In experiments on Nb3Al (Pm-3n), the bulk modulus is 177 GPa (powder). A15 Nb3Al was studied in r2SCAN, where its bulk modulus equals 168 GPa.
TaRu3 (P6_3/mmc) was studied in PBEsol, where its density of states within about 0.2 eV of the Fermi level equals 1.264 states/eV per atom.
Within r2SCAN, Er3CoGaS7 (P6_3) is found to have a mean Bader basin volume (Er) of 14.8 Å³, a mean Bader basin volume (Co) of 10.4 Å³, a mean Bader basin volume (Ga) of 11.3 Å³ and a mean Bader basin volume (S) of 24.8 Å³.
Y6RhTe2 (P-62m) was studied in r2SCAN+rVV10, where its volume equals 26.7 Å³/atom.